First-principles data

formula; space group; theory; remark; result; expt.
GdY15O24; C2; HSE; -; "electronic part of the relative permittivity (ε_el) 3.52; n 1.88; birefringence Δn 0.001; R (below E_g) 0.093; electronic polarizability volume 65.3 Å³ per formula unit"; -
SbSiSe3; R-3; r2SCAN and r2SCAN+rVV10; -; "electronic part of the relative permittivity (ε_el) 11.1; ionic dielectric constant 19.0; n 3.33; birefringence Δn 0.885; R (below E_g) 0.290; electronic polarizability volume 24.3 Å³ per formula unit"; -
BaC6Te; R3c; r²SCAN; -; "electronic part of the relative permittivity (ε_el) 4.64; lowest zone-centre optical mode frequency 71 1/cm; wavenumber of the highest vibrational mode at the Brillouin zone center with TO–LO splitting 1991 1/cm; average frequency of the IR-active modes 124 1/cm"; -
ScNH3Cl3; P-1; HSE; -; "electronic part of the relative permittivity (ε_el) 2.86; n 1.69; birefringence Δn 0.083; R (below E_g) 0.066; electronic polarizability volume 12.1 Å³ per formula unit"; -
ZrFeSbO6; P312; r2SCAN+U and HSE06; -; "electronic part of the relative permittivity (ε_el) 4.51; ionic dielectric constant 17.5; n 2.12; birefringence Δn 0.083; R (below E_g) 0.129; electronic polarizability volume 13.4 Å³ per formula unit"; -
copper(I) oxide; Fd-3m; HSE; -; "electronic part of the relative permittivity (ε_el) 2.72; n 1.65; birefringence Δn 0.000; R (below E_g) 0.060; electronic polarizability volume 6.38 Å³ per formula unit"; Cu2O (Pn-3m): electronic permittivity 6.46, refractive index 2.787 (at 589 nm)
MgSr2P2; Ibam; HSE; -; "electronic part of the relative permittivity (ε_el) 6.76; n 2.60; birefringence Δn 0.103; R (below E_g) 0.197; electronic polarizability volume 20.7 Å³ per formula unit"; -
Te3SeO8; P-1; r2SCAN and r2SCAN+rVV10; -; "electronic part of the relative permittivity (ε_el) 4.74; ionic dielectric constant 13.0; n 2.18; birefringence Δn 0.126; R (below E_g) 0.137; electronic polarizability volume 23.1 Å³ per formula unit"; -
AuSiF6; P-1; r2SCAN and HSE06; -; "electronic part of the relative permittivity (ε_el) 2.37; ionic dielectric constant 3.18; n 1.54; birefringence Δn 0.151; R (below E_g) 0.045; electronic polarizability volume 7.56 Å³ per formula unit"; -
Ru3Ba4O10; Cmce; PBEsol+U; -; "electronic part of the relative permittivity (ε_el) 14.8; ionic dielectric constant 30.1; n 3.84; birefringence Δn 2.687; R (below E_g) 0.345; electronic polarizability volume 48.0 Å³ per formula unit"; -
SrNaAs; P-62m; r2SCAN and r2SCAN+rVV10; -; "electronic part of the relative permittivity (ε_el) 7.28; ionic dielectric constant 8.11; n 2.70; birefringence Δn 0.008; R (below E_g) 0.211; electronic polarizability volume 12.9 Å³ per formula unit"; -
VBa2O4; P21/c; r2SCAN+U and HSE06; -; "electronic part of the relative permittivity (ε_el) 3.69; ionic dielectric constant 14.0; n 1.92; birefringence Δn 0.053; R (below E_g) 0.100; electronic polarizability volume 13.7 Å³ per formula unit"; -
FeCa2O3Br; P4/nmm; HSE06, on the structure from r2SCAN; -; electronic part of the relative permittivity (ε_el) 3.90; -
MoZrO5; C2/c; HSE; -; "electronic part of the relative permittivity (ε_el) 3.53; n 1.88; birefringence Δn 0.180; R (below E_g) 0.093; electronic polarizability volume 12.6 Å³ per formula unit"; -
Al3YCaO7; P21; r²SCAN; -; "electronic part of the relative permittivity (ε_el) 3.07; ionic dielectric constant 9.40; n 1.75; birefringence Δn 0.011; R (below E_g) 0.075; electronic polarizability volume 14.5 Å³ per formula unit"; -
InBa2O3Br; P4/nmm; r²SCAN; -; "electronic part of the relative permittivity (ε_el) 3.97; ionic dielectric constant 15.7; n 1.99; birefringence Δn 0.010; R (below E_g) 0.110; electronic polarizability volume 16.8 Å³ per formula unit"; -
rubidium tetrafluoroferrate(III); Pbcm; HSE; -; "electronic part of the relative permittivity (ε_el) 2.31; n 1.52; birefringence Δn 0.008; R (below E_g) 0.043; electronic polarizability volume 6.66 Å³ per formula unit"; -
copper magnesium tin sulfide; I-42m; HSE; -; "electronic part of the relative permittivity (ε_el) 6.25; n 2.50; birefringence Δn 0.130; R (below E_g) 0.184; electronic polarizability volume 25.1 Å³ per formula unit"; -
delta-yttrium(III) sulfide; P21/m; HSE; -; "electronic part of the relative permittivity (ε_el) 5.66; n 2.38; birefringence Δn 0.014; R (below E_g) 0.166; electronic polarizability volume 17.4 Å³ per formula unit"; refractive index 2.61 (at 589 nm)
CrBaF4; I4/mcm; HSE; -; "electronic part of the relative permittivity (ε_el) 2.27; n 1.51; birefringence Δn 0.007; R (below E_g) 0.041; electronic polarizability volume 7.20 Å³ per formula unit"; -
CrYTeO6; P-31c; r2SCAN+U and HSE06; -; "electronic part of the relative permittivity (ε_el) 3.79; ionic dielectric constant 8.02; n 1.95; birefringence Δn 0.154; R (below E_g) 0.103; electronic polarizability volume 12.7 Å³ per formula unit"; -
vanadium dioxide; P1; HSE; -; "electronic part of the relative permittivity (ε_el) 7.02; n 2.65; birefringence Δn 0.119; R (below E_g) 0.204; electronic polarizability volume 4.85 Å³ per formula unit"; VO2 (P21/c): electronic permittivity 12 (295 K, infrared micro-transmission), refractive index 2.76 (at 3400 nm)
NbSb3(PO4)6; R3; r²SCAN; -; "electronic part of the relative permittivity (ε_el) 3.20; ionic dielectric constant 7.00; n 1.79; birefringence Δn 0.026; R (below E_g) 0.080; electronic polarizability volume 47.6 Å³ per formula unit"; -
Bi3Al5O12; Ia-3d; HSE; -; "electronic part of the relative permittivity (ε_el) 4.38; n 2.09; birefringence Δn 0.000; R (below E_g) 0.125; electronic polarizability volume 29.2 Å³ per formula unit"; -
NaP4N7; C2/c; HSE; -; "electronic part of the relative permittivity (ε_el) 3.82; n 1.95; birefringence Δn 0.056; R (below E_g) 0.104; electronic polarizability volume 15.3 Å³ per formula unit"; -
CrBiSe3; P21/m; HSE; -; "electronic part of the relative permittivity (ε_el) 11.7; n 3.43; birefringence Δn 1.033; R (below E_g) 0.301; electronic polarizability volume 23.3 Å³ per formula unit"; -
SrCaS2O8; P-3m1; HSE; -; "electronic part of the relative permittivity (ε_el) 2.34; n 1.53; birefringence Δn 0.015; R (below E_g) 0.044; electronic polarizability volume 13.1 Å³ per formula unit"; -
CaSeO4; I41/a; r²SCAN; -; "electronic part of the relative permittivity (ε_el) 3.11; ionic dielectric constant 6.52; n 1.76; birefringence Δn 0.023; R (below E_g) 0.076; electronic polarizability volume 7.32 Å³ per formula unit"; -
Sn2SrSe3; Immm; r2SCAN and r2SCAN+rVV10; has imaginary modes; "electronic part of the relative permittivity (ε_el) 15.4; n 3.93; birefringence Δn 1.177; R (below E_g) 0.353; electronic polarizability volume 33.5 Å³ per formula unit; maximum polar LO phonon wavenumber 186 1/cm"; -
AuLi3O3; P42/mnm; HSE; -; "electronic part of the relative permittivity (ε_el) 3.74; n 1.93; birefringence Δn 0.336; R (below E_g) 0.101; electronic polarizability volume 8.42 Å³ per formula unit"; -
Zr2WO4(PO4)2; Pbcn; r²SCAN; -; "electronic part of the relative permittivity (ε_el) 3.04; ionic dielectric constant 5.73; n 1.74; birefringence Δn 0.041; R (below E_g) 0.073; electronic polarizability volume 26.0 Å³ per formula unit"; -
tetragonal CsN3; I4/mcm; r²SCAN; -; "electronic part of the relative permittivity (ε_el) 2.54; ionic dielectric constant 3.15; n 1.59; birefringence Δn 0.171; R (below E_g) 0.053; electronic polarizability volume 7.08 Å³ per formula unit"; -